DFT results

crystal & symmetry & system & measured & functional & result \\
\hline
InP & P6$_{3}$/mmc, #194 & at 2 GPa & InP (F-43m) at ambient pressure: volume = 25.41 Å³/atom (diffraction) & HSE06 & volume per atom 20.4 Å³/atom \\
BeZnSi$_{2}$As$_{4}$ & I-4, #82 & at 600 K & - & r2SCAN & phonon thermal conductivity in the a direction inside one 100 nm grain 7.2 W/(m·K); b-axis lattice thermal conductivity of a single 100 nm grain 7.2 W/(m·K); κ$_{L}$ along c in a single 100 nm grain 5.9 W/(m·K) \\
C$_{18}$H$_{32}$CdN$_{6}$O$_{6}$S$_{2}$ & P-1, #2 & - & - & r2SCAN+rVV10 & hole effective mass along b 4.1 m_0 \\
LaCuOTe & P4/nmm, #129 & - & band gap = 2.31 eV (293 K, optical absorption edge) & r2SCAN+D3 & calculated band gap E$_{g}$ 1.45 eV \\